DFT results

ZrIBr (space group Pnma, #62); r2SCAN+rVV10; magnetization M 0.00 μ_B/atom
beryllium (space group P6₃/mmc, #194); PET-MAD-S 1.6 (machine-learned potential); atomic volume 8.0 Å³/atom [experimental value: volume 8.11 Å³/atom (diffraction)]